{"compound": "Sr2Fe2O5", "space_group": "Fmmm", "method": "r²SCAN+U", "field gradient Vzz (Sr) [×10²¹ V/m²]": -5.56, "field gradient's asymmetry (Sr)": 0.24, "quadrupole coupling size (Sr) [MHz]": 41.0, "highest NQR line (Sr) [MHz]": 6.80}
{"compound": "a-AlHfO (atomic ratio Al:Hf:O = 25:12.5:62.5)", "system": "Al-site Si, site average", "method": "HSE06", "remark": "this method failed its lab check; a learned potential made the glass", "transition level above valence band (0/-1) [eV]": 4.26, "transition level below conduction band (0/-1) [eV]": 1.47, "transition level above valence band (+1/-1) [eV]": 4.59, "transition level below conduction band (+1/-1) [eV]": 1.14}
{"compound": "Pd4AuCuSn2", "space_group": "Pmmm", "system": "(001) plane strained biaxially by -4.5%", "method": "SOGGA11", "density of states within about 0.2 eV of the Fermi level [states/eV per atom]": 0.512, "energy relative to the unstrained cell [meV/atom]": 37.92, "mean in-plane stress, positive in tension [GPa]": -8.690}
{"compound": "BaB2S3O13", "space_group": "Pnma", "method": "r2SCAN", "remark": "without LO-TO splitting", "highest zone-center phonon frequency [cm⁻¹]": 1380}
{"compound": "Ga6PNSb4", "space_group": "C222", "method": "PBEsol", "density of states within about 0.4 eV of the Fermi level [states/eV per atom]": 0.207, "shear modulus (Hill average) [GPa]": 28.60, "Young's modulus (Hill average) [GPa]": 74.80, "highest zone-centre vibration of the computed cell [cm⁻¹]": 434.0, "energy of mixing from Ga3NSb2 and Ga3PSb2 in the I-4m2 structure [meV/atom]": -18.29, "Poisson's ratio (Hill average)": 0.308}
{"compound": "LaMnBi2", "space_group": "P4/nmm", "method": "r2SCAN", "shear modulus [GPa]": 33, "Young's modulus [GPa]": 83}
{"compound": "CsTl2Cu2F7", "space_group": "Immm", "method": "HSE06", "sizes of the largest moments within atomic spheres (Cu) [μB]": 0.81}
{"compound": "AgN3O4", "space_group": "Pbca", "method": "r2SCAN", "volume [Å³ per atom]": 12, "experiment": "volume 12.30 Å³/atom (200 K, diffraction)"}
{"compound": "MgNi2Pt9", "space_group": "P4/mmm", "method": "r2SCAN", "electrons per atom (filled shells, Ni 3d)": 8.7, "band centre from the Fermi level (filled shells, Ni 3d) [eV]": -1.92, "electrons per atom (filled shells, Pt 5d)": 9.0, "band centre from the Fermi level (filled shells, Pt 5d) [eV]": -3.55}
{"compound": "AgZn2AlO4", "space_group": "I-42m", "system": "Al-site Pb, 1 out of 4", "method": "HSE06", "remark": "doubtful: it includes the strain energy of another functional's geometry", "substitution energy [eV]": 7.0}
{"compound": "ReGaSi", "space_group": "P4/nmm", "method": "HSE06", "electronic permittivity": 17.8, "refractive index": 4.22, "birefringence": 0.285, "reflectance below the gap": 0.380, "electronic polarisability [Å³ per formula unit]": 8.27}
{"compound": "CaZrSi2O7", "space_group": "C2", "method": "HSE06+BSE", "binding energy of the lowest direct exciton [eV]": 1.369, "energy of the lowest bright exciton [eV]": 5.422, "refractive index at 589 nm with excitons": 1.860, "experiment": "refractive index 1.736 (gittinsite, at 589 nm)"}
{"compound": "Tl3AgTe2", "space_group": "P21/c", "method": "r²SCAN+rVV10 shifted to the HSE06 gap", "refractive index at long wavelengths": 3.90, "electronic permittivity": 15.2, "refractive index at 589 nm": 4.80, "birefringence at long wavelengths": 0.133, "birefringence at 589 nm": 0.934, "onset of direct absorption at 1 per μm [eV]": 1.25}
{"compound": "Ca4Ga2Si5", "space_group": "P2/m", "method": "r2SCAN", "field gradient Vzz (Ga) [×10²¹ V/m²]": 6.21, "field gradient's asymmetry (Ga)": 0.68, "quadrupole coupling size (Ga) [MHz]": 25.7, "highest NQR line (Ga) [MHz]": 13.8}
{"compound": "Mg30ZnFeO32", "space_group": "P4/mmm", "method": "r²SCAN+U", "other spins edge below the valence band top [eV]": 0.99, "other spins edge above the conduction band bottom [eV]": 0.11}
{"compound": "Cu3VSe2S2", "space_group": "Cmm2", "system": "electrons", "method": "r²SCAN with spin–orbit coupling", "remark": "The undoped crystal's own electrons and holes change the coefficient by 10 μV/K or more up to 10¹⁹ per cm³ at 900 K, and the second set's often at heavier doping and lower temperature too. Those values, of which some even have their sign reversed, hang on the gap, and on giving electrons and holes the same relaxation time. r2SCAN usually makes a gap too narrow. HSE06 gives these bands a gap of 1.77 eV", "Seebeck coefficient at 900 K (doping 1e+18 per cm³) [μV/K]": 178, "Seebeck coefficient at 900 K (doping 1e+19 per cm³) [μV/K]": -566, "Seebeck coefficient at 900 K (doping 1e+20 per cm³) [μV/K]": -426, "Seebeck coefficient at 900 K (doping 1e+21 per cm³) [μV/K]": -233}
{"compound": "α-anhydrous beryllium sulfate", "system": "electron carriers", "method": "HSE06 with spin–orbit coupling", "Seebeck coefficient at 900 K (doping 1e+18 per cm³) [μV/K]": -568, "Seebeck coefficient at 900 K (doping 1e+19 per cm³) [μV/K]": -370, "Seebeck coefficient at 900 K (doping 1e+20 per cm³) [μV/K]": -183}
{"compound": "PdNi2InSb", "space_group": "P3m1", "system": "under an applied pressure of 5 GPa", "method": "PBEsol", "lowest optical phonon at the zone centre (negative if imaginary) [cm⁻¹]": 93.46}
{"compound": "Cu2GaAsSe4", "space_group": "I-42m", "method": "r²SCAN shifted to the HSE06 gap", "computed onset above band gap [eV]": 0.66, "onset of direct absorption at 10 per μm [eV]": 1.63, "direct absorption at 589 nm [per μm]": 40, "efficiency of an ideal solar cell 0.5 μm thick by direct absorption [%]": 8.3}
{"compound": "Rb4LiF6", "space_group": "Cc", "method": "r2SCAN", "nearest neighbours (Li–F) [Å]": 1.81, "nearest neighbours (F–F) [Å]": 2.01, "nearest neighbours (Rb–F) [Å]": 2.65}
{"compound": "Bi2OS2", "space_group": "P4/nmm", "method": "rVV10", "lowest optical phonon at the zone centre (negative if imaginary) [cm⁻¹]": 23.92}
{"compound": "Zn0.1875Cd0.0625Mg0.75Te/InSb interface (substrate: InSb(110))", "method": "HSE06 with spin–orbit coupling", "hole barrier from the first layer into the second [eV]": -1.226, "computed first layer's gap [eV]": 2.385, "computed second layer's gap [eV]": 0.077}
{"compound": "yttrium sesquisulfide", "space_group": "Fddd", "system": "lattice parameters set to Sc2S3 values", "method": "r2SCAN", "mean distance to the nearest neighbour [Å]": 2.601, "mean distance from the Y site to its 6 nearest neighbours [Å]": 2.630}
{"compound": "HfZr3Bi2Sb2", "space_group": "P3m1", "method": "r²SCAN+rVV10", "elastic constant (C11) [GPa]": 131, "elastic constant (C12) [GPa]": 73.6, "elastic constant (C13) [GPa]": 81.6, "elastic constant (C33) [GPa]": 143, "elastic constant (C44) [GPa]": 92.5, "elastic constant (C14) [GPa]": -0.6}